According to HSE, Na$_3$TaTe$_4$ (space group #217) has a computed least direct gap of 1.41 eV.

According to HSE, Li$_2$CaSiO$_4$ (space group #121) has a computed least direct gap of 7.73 eV.

At the r²SCAN level, tetragonal BaO2 (space group I4/mmm) shows a computed least direct gap of 2.69 eV.

According to HSE, SrGa4As4 (space group P-3m1) has a computed least direct gap of 0.50 eV and a density of 5.14 g/cm³.

At the HSE level, AgAuI2 (space group C2) shows a computed least direct gap of 2.98 eV.

According to rev-vdW-DF2, LiBiTe$_2$ (space group #166) has a computed least direct gap of 1.02 eV.

At the HSE level, Pb$_2$TeO$_5$ (space group #15) shows a computed least direct gap of 3.75 eV, a computed band gap with spin-orbit coupling of 3.31 eV, a density of 8.64 g/cm³ and an energy above competing phases of -25 meV/atom. When it is measured, the density is 8.806 g/cm³ (ottoite, calculated from X-ray cell).

According to HSE, CoO2H (space group R-3m) has a computed least direct gap of 4.22 eV.

According to HSE06+D3, Ag$_2$HgI$_4$ (space group #82) has a computed least direct gap of 2.24 eV, a density of 6.27 g/cm³ and an energy above competing phases of 1 meV/atom. Experiment gives it a density of 6.02 g/cm³. Experiment gives Ag2HgI4 (I-4) a band gap of 2.45 eV (nanostructure, diffuse reflectance).

According to HSE, K$_2$AgVO$_5$ (space group #11) has a computed least direct gap of 2.79 eV.

According to HSE, delafossite AgInO$_2$ (space group #166) has a computed least direct gap of 2.56 eV. When it is measured, the smallest direct gap is 3.0 eV (3-layer polytype, powder, diffuse reflectance).

At the HSE level, WAlInO6 (space group P42nm) shows a computed least direct gap of 3.35 eV, a density of 7.18 g/cm³ and an energy above competing phases of 74 meV/atom.

According to r²SCAN, ZnGeF$_6$ (space group #148) has a computed least direct gap of 5.52 eV.

According to HSE, KCO$_2$F (space group #110) has a computed least direct gap of 7.68 eV.

According to HSEsol, RaBaTi$_2$Se$_6$ (space group #26) (no spin) has a computed least direct gap of 0.42 eV and a density of 6.00 g/cm³.

According to r²SCAN+rVV10, KGaGeS4 (space group C2) has a computed least direct gap of 2.29 eV.

At the HSE level, SrGeCl4 (space group Pmn21) shows a computed least direct gap of 4.20 eV.

According to HSE, CsPaS$_3$ (space group #166) has a computed least direct gap of 2.18 eV and a computed band gap with spin-orbit coupling of 2.08 eV.

According to r²SCAN+rVV10, Cd2P3Cl (space group C2/c) has a computed least direct gap of 1.89 eV.

According to r²SCAN, B$_2$O$_3$ (space group #9) has a computed least direct gap of 7.25 eV.

According to HSE, Cs2SnS3 (space group C2/m) has a computed least direct gap of 3.48 eV.

According to HSE, K2Cd3Cl8 (space group R-3m) has a computed least direct gap of 5.10 eV.

According to HSEsol, PdPt$_3$S$_4$ (space group #47) has a computed least direct gap of 1.44 eV, a computed band gap with spin-orbit coupling of 1.18 eV, a density of 9.35 g/cm³ and an energy above competing phases of 1 meV/atom.

According to HSE, AgSO$_4$ (space group #15) has a computed least direct gap of 2.24 eV and a density of 3.77 g/cm³.